Crystal  Space group  System  experiment  Functional  Result
trigonal CaAl2C2  P-3m1, No. 164  -  -  DFT-PBEsol  enthalpy of formation -0.24 eV per atom
tetragonal NaPt3P(100) surface  P4/nmm, No. 129  -  -  DFT (r2SCAN)  surface energy γ 1.26 J m⁻²
kotulskite (PdTe)  P6_3/mmc, No. 194  (0001) biaxial strain, ε = +0.75%  -  RPBE+SOC  DOS near EF (about ±0.2 eV) 0.510 states/eV per atom; average band velocity magnitude at EF 5.506 10⁵ m/s
cubic ReO3  Pm-3m  -  volume = 13.02 Å³/atom (diffraction)  rev-vdW-DF2  atomic volume 13.6 A^3/atom